MgBeF4 (P6222, #180) by r2SCAN meta-GGA => magnetic moment per atom 0.00 μ_B/atom
lead hexaselenohypodiphosphate (Pb2P2Se6) (R-3, #148) by r2SCAN+rVV10 => m*_DOS,e 0.42 m_e, electron effective mass in the lightest direction 0.27 m_e, heaviest principal electron mass 1.22 m_e, energy separation to the next conduction band at the CBM 0.91 eV, hole density-of-states effective mass 2.74 m_e, m_h* along the lightest direction 0.74 m_e
sodium disilicate (Na2Si2O5) (Ccc2, #37) by r2SCAN+rVV10 => mass per unit volume 2.48 g/cm³, energy above the lowest-energy combination of other phases 22 meV/atom, cohesive energy of the solid 5.64 eV/atom [expt.: Na2Si2O5 (β, P21/c): density = 2.56 g/cm³ (direct density measurement)]
Lu2ThS4 (P2/m) by DFT (PBEsol) => PBEsol temperature derivative of pressure at constant volume and 300 K 1.90 MPa/K
ThCo3B (R-3m, #166) by r2SCAN meta-GGA => mass per unit volume 10.64 g/cm³, energy above the lowest-energy combination of other phases 80 meV/atom, cohesive energy of the solid 5.46 eV/atom, density of states at the Fermi level 0.12 per eV per atom
MgTi2CrPt4 (I4/mmm, #139) by r2SCAN meta-GGA => mass per unit volume 13.03 g/cm³, energy above the lowest-energy combination of other phases 80 meV/atom, cohesive energy of the solid 5.45 eV/atom, density of states at the Fermi level 0.53 per eV per atom
Rh3Cu (P-6m2, #187) by DFT (PBEsol) => θ_D from elastic constants 422.6 K
ThPd2 (I4/mmm, #139) by r2SCAN+rVV10 => average volume per atom 20.6 Å3/atom
NiZr4S8 (P3m1, #156), double counting: fixed, kelvin: 300 by PBEsol+DMFT at 300 K with a fixed double counting => magnetic-ion share of the DMFT DOS at the gap edge where that share is smaller (0 if gapless or if a wide band sets the gap) 0.0 %
trisulfur dibromide (S3Br2) (P2/c, #13) by r2SCAN+rVV10 => calculated band gap E_g 1.43 eV
LiCdP (F-43m, #216), using the LiZnP cell parameters by PET-OMat-S+D3(BJ) (machine-learned potential) => minimum optical phonon frequency ω_min at the Γ point (imaginary modes negative) 300.3 cm⁻¹
cadmium telluride (CdTe) (Fm-3m, #225) by DFT (PBE) => average volume per atom 36.7 Å3/atom [expt.: CdTe (F-43m): volume = 34.01 Å³/atom (diffraction)]
Rb2BaBr4 (I-42d, #122) by r2SCAN+rVV10 => mass per unit volume 4.24 g/cm³, energy above the lowest-energy combination of other phases -3 meV/atom, cohesive energy of the solid 3.64 eV/atom
titanium aluminide (TiAl) (P-3m1, #164) by SevenNet-l3i5 (machine-learned potential) => minimum optical phonon frequency ω_min at the Γ point (imaginary modes negative) 78.69 cm⁻¹
HoLuS2 (R-3m) by DFT (PBE) => bulk modulus B 101 GPa
antifluorite magnesium silicide by GW (G0W0@PBE) => calculated band gap E_g 0.54 eV [expt.: band gap = 0.77 eV (extrapolated to 0 K)]
Ce3Co2Ge2 (Immm, #71) by r2SCAN meta-GGA => maximum local magnetic moment 1.05 μ_B, spontaneous magnetization 0.11 T, modulus of the electron spin polarization P(E_F) 7 %, energy gain of the FM state over the most stable alternative spin configuration 40 meV per magnetic atom
Hg3UO6 (R-3) by r2SCAN+rVV10 => magnetic moment per atom 0.00 μ_B/atom
ZnBe4S5 (P3m1, #156) by r2SCAN, on the structure from HSE06, of the electrons alone, at long wavelengths => refractive index n (r2SCAN) 2.249, r²SCAN-calculated refractive index anisotropy Δn 0.030
KNi2In9 (P6/mmm, #191) by r2SCAN+rVV10 => density of states within about 0.4 eV of the Fermi energy 0.310 states/eV per atom
KNbSe2 (P63/mmc, #194), gap: HSE06, wavelength: 589, thickness: 500 by r2SCAN+rVV10 with independent particles and HSE06's gap, where absorption reaches 1 per μm (remark: by direct transitions alone, 0.20 eV above the indirect gap) => photon energy at α = 1 × 10⁴ cm⁻¹ 1.43 eV
silver indium telluride (AgInTe2) (R-3m, #166) by r2SCAN meta-GGA => E_f -0.26 eV/atom [expt.: AgInTe2 (I-42d): formation enthalpy = -115.1 kJ/mol (powder, 298 K, solid-state EMF at 420-489 K)]
delafossite LaCuO2 (R-3m) by PET-OMAD-S (machine-learned potential) => minimum optical phonon frequency ω_min at the Γ point (imaginary modes negative) 101.0 cm⁻¹
PtBeSi (F-43m) by r2SCAN meta-GGA => mass per unit volume 8.99 g/cm³, cohesive energy of the solid 5.23 eV/atom, density of states at the Fermi level 0.37 per eV per atom
K2NaGdF6 (Fm-3m) by r2SCAN meta-GGA => mass per unit volume 3.62 g/cm³, energy above the lowest-energy combination of other phases 71 meV/atom, cohesive energy of the solid 4.70 eV/atom
Mo2S3Se (P3m1, #156), neutral sulfur vacancy (site 2 of 3), 24-atom host supercell, chemical potentials taken from the elemental phases by PBE+D3(BJ) => formation energy E_f 3.43 eV
InBPSb (R3m, #160), (0001) in-plane biaxial strain of +1.5% by LDA+SOC => harmonic average of the effective mass of holes over crystal directions 0.115 m_e
gold (Au), under 6 GPa pressure by DFT (PBEsol) => bulk modulus B 210 GPa [expt.: Au (Fm-3m) at ambient pressure: bulk modulus = 169 GPa (298 K)]
BaPdO2 (Cmcm, #63) by r2SCAN+rVV10 => magnetic moment per atom 0.00 μ_B/atom
BiSbSe3 (R3m, #160), nanosheet, 3-layer stack by PBEsol+D3(BJ) => energy of cleavage 0.71 J/m2
Mg2SnSSe2 (I4mm, #107) by DFT (PBEsol) => minimum optical phonon frequency ω_min at the Γ point (imaginary modes negative) -32.97 cm⁻¹
Au2O3 (Fdd2) by r2SCAN meta-GGA => max. k_t² 1.4 %, piezoelectric charge coefficient d_33 along the direction of its maximum 3.8 pC/N, maximum longitudinal piezoelectric constant e_33 0.42 C/m2, largest transverse piezoelectric stress coefficient e31,f of a film clamped in plane 0.34 C/m2, largest g_33 over all crystal orientations 43.5 mV m/N, max. harvester FoM e31,f²/ε 2.1 GPa